r²SCAN predicts that Ir2PdAl8 (Immm) has a volume per atom of 15.1 Å^3/atom.
PET-OMat-S (machine-learned potential) predicts that FeSe4 (C2/m) has a volume per atom of 20.1 Å^3/atom.
In experiments on KHPO3F (P21), the volume is 14.00 Å³/atom (diffraction). r²SCAN gives KHPO3F (P21) a volume per atom of 13.8 Å^3/atom.
r²SCAN+rVV10 predicts that PbCdIn2Br6 (P4mm) has a volume per atom of 36.4 Å^3/atom.
r²SCAN predicts that Y2AuGe (Amm2) has a volume per atom of 23.8 Å^3/atom.
r²SCAN+rVV10 gives Bi2PdHfSe6 (P21/c) a volume per atom of 26.0 Å^3/atom.
r²SCAN+rVV10 predicts that RbK5O3 (C2/m) has a volume per atom of 25.7 Å^3/atom.
PET-OMat-S (machine-learned potential) predicts that Ba2Cu2AsSb (Pmma) has a volume per atom of 27.7 Å^3/atom.
r²SCAN predicts that TbZr2Co9 (R-3m) has a volume per atom of 13.7 Å^3/atom.
Experimentally, Rb2Se (Fm-3m) has a volume of 42.97 Å³/atom (diffraction). r²SCAN+rVV10 predicts that Rb2Se (Pnma) has a volume per atom of 37.7 Å^3/atom.
LDA predicts that LaPtGe3 (I4mm) has a volume per atom of 19.4 Å^3/atom.
r²SCAN+U predicts that CrTiO4 (C2/m) has a volume per atom of 11.5 Å^3/atom.
r²SCAN+U+rVV10 gives Rb2MnFeCl6 (Immm) a volume per atom of 24.8 Å^3/atom.
r²SCAN+U+rVV10 predicts that Hg2CrF8 (C2/m) has a volume per atom of 13.9 Å^3/atom.
GGA-PBEsol predicts that Li5AgS4 (C2/m) has a volume per atom of 18.7 Å^3/atom.
When SiBr3 (C2/m) at ambient pressure is measured, the volume is 33.76 Å³/atom (173 K, diffraction). r²SCAN+D3(BJ) gives SiBr3 (disilicon hexabromide) (R-3) (at p = 1 GPa) a volume per atom of 30.7 Å^3/atom.
When MgSiO3 (Pbca) is measured, the volume is 10.42 Å³/atom (diffraction). PET-OMat-S (machine-learned potential) gives enstatite (magnesium metasilicate) a volume per atom of 10.8 Å^3/atom.
r²SCAN gives CaZn2GaSi (I-4m2) a volume per atom of 18.2 Å^3/atom.
PET-OMAD-S (machine-learned potential) predicts that PbGe5C2 (Pmm2) has a volume per atom of 18.5 Å^3/atom.
r²SCAN gives Ag2Fe2TeS3 (C2) (remark: not the ground state; doubtful) a volume per atom of 20.0 Å^3/atom.
r²SCAN predicts that Ti5In2Sb (I4/mcm) has a volume per atom of 19.2 Å^3/atom.
r²SCAN gives VWMo14 (Cmmm) a volume per atom of 15.5 Å^3/atom.
r²SCAN gives Sc4Ti2C5 (C2/m) a volume per atom of 13.2 Å^3/atom.
r²SCAN predicts that Sc3Fe2Ge3 (Cmcm) has a volume per atom of 17.1 Å^3/atom.
MS-PBEl predicts that Ta3NbMo2 (P4/mmm) has a volume per atom of 16.9 Å^3/atom.
MACE-MPA-0 (machine-learned potential) predicts that GaInPAs (P2221) has a volume per atom of 25.1 Å^3/atom.
r²SCAN+rVV10 predicts that ZnCrTiSe3S (P41) has a volume per atom of 20.4 Å^3/atom.
When CaMgSiO4 (Pnma) is measured, the volume is 12.24 Å³/atom (diffraction). r²SCAN predicts that monticellite (calcium magnesium orthosilicate) has a volume per atom of 12.1 Å^3/atom.
HSEsol gives Na2Li2Ca4SbAsP2 (Pm) a volume per atom of 25.9 Å^3/atom.
r²SCAN gives KRhCd3 (Imma) a volume per atom of 27.7 Å^3/atom.
GGA-PBEsol predicts that TaNiB (Cmcm) (at p = 8 GPa) has a volume per atom of 10.6 Å^3/atom.
GGA-PBEsol gives Zn2NiCu (P4/mmm) a volume per atom of 11.9 Å^3/atom.